First-principles data

[r2SCAN+rVV10] Sr5CaS6 (No. 12): valence-band separation E_v1 − E_v2 = 0.00 eV
[r2SCAN+U] MgCoP2O7 (P-1): 3d orbital population per Co atom (occupied states) = 7.2, band center ε_3d − E_VBM of occupied Co states = -2.37 eV, 3p orbital population per P atom (occupied states) = 1.1, band center ε_3p − E_VBM of occupied P states = -5.93 eV, 2p orbital population per O atom (occupied states) = 5.1, band center ε_2p − E_VBM of occupied O states = -3.57 eV
[HSE06] (NH4)2Cu3(PO3F)4 (No. 14): max abs(m) in Cu atomic spheres = 0.80 Bohr magnetons
[PBEsol with spin–orbit coupling] TiSb2 (I4/mcm): plasma frequency ω_p = 1.6 eV, rms Fermi velocity √⟨v_F²⟩ = 0.33 ×10⁶ m/s, logarithmic average phonon frequency ω_log = 16 meV, Allen–Dynes root-mean-square phonon frequency ω_2 = 20 meV, λ⟨ω²⟩ = 41 meV², median phonon energy weighted by α²F(ω)/ω = 16 meV
[HSE06] CoSnF6 (No. 87), spins alternating (101) planes: total magnetic moment per atom = 0.00 μ_B/atom
[HSE06] alpha-Al2O3 (R-3c), C on Al's site next to a vacancy of Al (remark: the host may rearrange around C_Al–v_Al(-7); C_Al–v_Al(-7) may not be converged): metastable (7−/6−) thermodynamic transition level above the valence band edge = 7.05 eV, metastable (7−/6−) thermodynamic transition level below the conduction band edge = 1.06 eV
[r2SCAN+rVV10] Fm-3m Ag(100) on Pnma CaSnO3(010) (remark: this method failed a lab check: work of separation): work of separation = 1.25 J m⁻²
[HSE06 with spin–orbit coupling] YDS (No. 11), hole carriers: absolute Seebeck coefficient S(T = 300 K) at doping level N = 1e+18 cm⁻³ = 635 μV/K, absolute Seebeck coefficient S(T = 300 K) at doping level N = 1e+19 cm⁻³ = 438 μV/K, absolute Seebeck coefficient S(T = 300 K) at doping level N = 1e+20 cm⁻³ = 250 μV/K, absolute Seebeck coefficient S(T = 300 K) at doping level N = 1e+21 cm⁻³ = 109 μV/K
[r2SCAN+rVV10] non-crystalline Mg0.36Al0.33Si0.31Ox (remark: a learned potential made the glass): ρ = 2.89 g/cm^3
[r2SCAN] YCuAl (No. 189): shortest Cu–Al bond length = 2.59 Å, shortest Y–Cu bond length = 2.91 Å
[r2SCAN] Na8GeAs4 (No. 227): E_f = -0.55 eV atom⁻¹
[r2SCAN+rVV10] LaZn3As3 (No. 62): mass density = 6.31 g/cm^3, energy above the lowest-energy combination of other phases = -48 meV atom⁻¹, cohesive energy of the solid = 3.35 eV atom⁻¹
[r2SCAN] MnAl5 (P-62m): maximum local spin magnetic moment μ_spin within a sphere = 2.89 Bohr magnetons
[PET-OMat-S (machine-learned potential)] BaSn2Te3 (No. 164), +2.4% uniaxial strain along [0001]: E_strain = 2.217 meV atom⁻¹, uniaxial stress (tension positive) = 0.806 GPa
[PBEsol] Sr2CuIn3 (No. 8): lowest Γ-point phonon frequency excluding acoustic modes (imaginary reported as negative) = 59.79 cm^-1, λ = 0.649, average distance an electron travels between collisions at 300 K = 4.531 nm
[r2SCAN+rVV10] P-3m1 SrZn2As2(0001) on F-43m BeSe(110): work of separation = 0.448 J m⁻², minimum interfacial distance = 2.44 Å, interface dipole Δ = -0.292 eV
[HSE06] non-crystalline aluminum-hafnium-oxygen (25 at.% Al, 12.5 at.% Hf and 62.5 at.% O), Rh_Al, mean over sites (remark: this method missed its lab check; a learned potential made the glass): -1 → 0 charge transition level above the valence band top, atoms fixed in the relaxed structure of charge state -1 = 1.55 eV, -1 → 0 charge transition level below the conduction band bottom, atoms fixed in the relaxed structure of charge state -1 = 4.18 eV, -1 → -2 charge transition level above the valence band top, atoms fixed in the relaxed structure of charge state -1 = 5.65 eV, -1 → -2 charge transition level below the conduction band bottom, atoms fixed in the relaxed structure of charge state -1 = 0.08 eV, -2 → -1 charge transition level above the valence band top, atoms fixed in the relaxed structure of charge state -2 = 2.81 eV, -2 → -1 charge transition level below the conduction band bottom, atoms fixed in the relaxed structure of charge state -2 = 2.92 eV
[r2SCAN with spin–orbit coupling] Ti2Co21B6 (Fm-3m): Ti orbital moment for magnetization along the a axis = -0.010 Bohr magnetons
[HSE06 with spin–orbit coupling] Ag3PTe4 (No. 31), CB electrons: largest ratio of power factor to scattering time at 300 K = 7.5 ×10¹⁰ W/(m K² s), largest ratio of power factor to scattering time at 600 K = 20 ×10¹⁰ W/(m K² s), largest ratio of power factor to scattering time at 900 K = 28 ×10¹⁰ W/(m K² s)
[r2SCAN+rVV10] AgBr2 (No. 12): shortest Ag–Br bond length = 2.60 Å
[r2SCAN+U] La4MgMo2O12 (P-1): shear modulus μ = 53.2 GPa, modulus of elasticity in tension = 137 GPa, Poisson's ratio = 0.29, mass density = 6.17 g/cm^3, bulk modulus B = 105 GPa, A_U = 0.44
[HSE06+D3(BJ)] TiPt4S3Se7 (No. 156) (remark: doubtful): calculated lowest direct band-gap energy E_dir = 0.562 eV
[r2SCAN with spin–orbit coupling] Ba4BiAsO (No. 107), CB electrons (remark: The undoped crystal's own electrons and holes change the coefficient by 10 μV/K or more up to 10¹⁸ per cm³ at 600 K and up to 10¹⁹ at 900 K, and the second set's often at heavier doping and lower temperature too. Those values hang on the gap, and on giving electrons and holes the same relaxation time. r2SCAN usually makes a gap too narrow. HSE06 gives these bands a gap of 0.70 eV): absolute Seebeck coefficient S(T = 600 K) at doping level N = 1e+18 cm⁻³ = -431 μV/K, absolute Seebeck coefficient S(T = 600 K) at doping level N = 1e+19 cm⁻³ = -250 μV/K, absolute Seebeck coefficient S(T = 600 K) at doping level N = 1e+20 cm⁻³ = -104 μV/K, absolute Seebeck coefficient S(T = 600 K) at doping level N = 1e+21 cm⁻³ = -64 μV/K
[r2SCAN] Y3RuAg (No. 12): shear modulus μ = 19.3 GPa, modulus of elasticity in tension = 52.8 GPa, Poisson's ratio = 0.37, mass density = 6.43 g/cm^3, bulk modulus B = 65.2 GPa, A_U = 2.2
[r2SCAN+rVV10] CsTbCdCl6 (No. 149) (remark: 4f levels left out): calculated bandgap energy = 4.83 eV
[r2SCAN] Zr2AgAl (Pmmm): zz component of the Zr electric-field-gradient tensor in its principal axis system = -5.55 ×10²¹ V/m², electric field gradient asymmetry η at the zirconium nucleus = 0.64, magnitude of the Zr quadrupole coupling constant = 23.6 MHz, highest nuclear quadrupole resonance frequency of zirconium = 6.62 MHz, zz component of the Ag electric-field-gradient tensor in its principal axis system = -5.12 ×10²¹ V/m², electric field gradient asymmetry η at the silver nucleus = 0.61
[r2SCAN] Ba3Sr3AgIn2 (No. 189): 5p orbital population per Ba atom (occupied states) = 6.0, normalized first moment of the occupied Ba 5p projected density of states about E_F = -14.39 eV, 4d orbital population per Ag atom (occupied states) = 9.9, normalized first moment of the occupied Ag 4d projected density of states about E_F = -5.04 eV, 5s orbital population per In atom (occupied states) = 1.7, normalized first moment of the occupied In 5s projected density of states about E_F = -4.93 eV
[r2SCAN+SOC] MgInZr8Ag2 (No. 139), on the lattice of MgInZr8Cu2: electronic DOS in a window of about ±0.4 eV centered on the Fermi energy = 0.774 states/eV per atom
[r2SCAN+rVV10] Pt2Al (No. 36): E_f = -0.70 eV atom⁻¹; vs experiment: Pt2Al (Pmma): formation enthalpy = -264 kJ/mol, or -0.9121 eV/atom (quoted from the de Boer 1988 and Pretorius 1991 compilations)
[r2SCAN+U] brannerite-type cadmium metavanadate (No. 12): compression modulus = 87 GPa
[r2SCAN] Sr4PdIr2O9 (No. 1): electron effective mass m_e* along the a direction = 4.6 m₀
[r2SCAN] Nb13Ge3(110) (No. 202): surface energy γ = 2.32 J m⁻²